r2SCAN with spin–orbit coupling predicts that monoclinic C12H14Cl2N2Sn (P2_1/c) has a r2SCAN gap with the coupling of 2.76 eV.
r2SCAN with spin–orbit coupling predicts that monoclinic BiPaTe4 (P2/m) has a r2SCAN gap with the coupling of 0.71 eV.
r2SCAN with spin–orbit coupling predicts that monoclinic C14H10 (P2_1) has a r2SCAN gap with the coupling of 2.97 eV.
r2SCAN with spin–orbit coupling predicts that cubic Ac2ScGaO6 (Fm-3m) has a r2SCAN gap with the coupling of 4.31 eV.
r2SCAN with spin–orbit coupling gives rhombohedral CaSeO3·6H2O (R3) a r2SCAN gap with the coupling of 5.64 eV.
r2SCAN with spin–orbit coupling predicts that AgScTe2 (R-3m) has a r2SCAN gap with the coupling of 0.31 eV.
r2SCAN with spin–orbit coupling gives C14H16N2S4 (C2/c) a r2SCAN gap with the coupling of 3.50 eV.
r2SCAN with spin–orbit coupling gives rhombohedral BiScS3 (R3c) a r2SCAN gap with the coupling of 1.23 eV.
r2SCAN with spin–orbit coupling predicts that triclinic C30H40Br2O2S2 (P-1) has a r2SCAN gap with the coupling of 3.16 eV.
r2SCAN with spin–orbit coupling gives K2Mg3GeAs4 (C222) a r2SCAN gap with the coupling of 0.76 eV.
r2SCAN with spin–orbit coupling gives orthorhombic NaMg2InF8 (Cmmm) a r2SCAN gap with the coupling of 5.85 eV.
r2SCAN with spin–orbit coupling predicts that orthorhombic K2Au(IO3)5 (Cmc2_1) has a r2SCAN gap with the coupling of 2.43 eV.
r2SCAN with spin–orbit coupling predicts that orthorhombic LaAg2F11 (Ibam) has a r2SCAN gap with the coupling of 0.60 eV.
r2SCAN with spin–orbit coupling predicts that monoclinic C6H4N2O2S3 (P2_1/c) has a r2SCAN gap with the coupling of 3.35 eV.
r2SCAN with spin–orbit coupling predicts that cubic RbCaCoH6 (F-43m) has a r2SCAN gap with the coupling of 2.32 eV.
r2SCAN with spin–orbit coupling predicts that monoclinic BaAg2SiTe3S (Cm) has a r2SCAN gap with the coupling of 0.86 eV.
r2SCAN with spin–orbit coupling predicts that C6H10Ag2I2N2S2 (P-1) has a r2SCAN gap with the coupling of 1.21 eV.
r2SCAN with spin–orbit coupling gives trigonal BaZnAsH (P3m1) a r2SCAN gap with the coupling of 1.36 eV.
r2SCAN with spin–orbit coupling predicts that orthorhombic Pa3UN7 (Cmcm) has a r2SCAN gap with the coupling of 1.29 eV.
r2SCAN with spin–orbit coupling gives Cd4Al6PoO12 (I-43m) a r2SCAN gap with the coupling of 2.28 eV.
r2SCAN with spin–orbit coupling gives hexagonal ordered Cs2Rb0.5K0.5Bi (P-6m2) a r2SCAN gap with the coupling of 0.07 eV.
r2SCAN with spin–orbit coupling predicts that monoclinic C5H8N4O3 (P2_1) has a r2SCAN gap with the coupling of 2.66 eV.
r2SCAN with spin–orbit coupling gives orthorhombic BaHgSnS4 (Ama2) a r2SCAN gap with the coupling of 2.32 eV. In experiments on it, the band gap is 2.77 eV (powder).
r2SCAN with spin–orbit coupling gives orthorhombic Cu3P4S3Br3 (Pnma) a r2SCAN gap with the coupling of 1.71 eV.
r2SCAN with spin–orbit coupling predicts that orthorhombic YPdScSe3 (Cmcm) has a r2SCAN gap with the coupling of 0.33 eV.
r2SCAN with spin–orbit coupling predicts that monoclinic Cu2HgSiTe2S2 (C2) has a r2SCAN gap with the coupling of 0.35 eV.
r2SCAN with spin–orbit coupling gives trigonal HgGeAsBr (P3m1) a r2SCAN gap with the coupling of 1.36 eV.
r2SCAN with spin–orbit coupling predicts that monoclinic C13H12N4O2 (P2_1/m) has a r2SCAN gap with the coupling of 1.70 eV.
r2SCAN with spin–orbit coupling predicts that tetragonal La2HfN2S2 (I4/mmm) has a r2SCAN gap with the coupling of 1.01 eV.
r2SCAN with spin–orbit coupling predicts that cubic Ba8SrB6N12 (Pm-3m) has a r2SCAN gap with the coupling of 2.55 eV.
r2SCAN with spin–orbit coupling predicts that Ge(PO4)(OH) (P21/c) has a r2SCAN gap with the coupling of 4.40 eV.
r2SCAN with spin–orbit coupling predicts that C12H10BiI3N2 (P-1) has a r2SCAN gap with the coupling of 1.94 eV.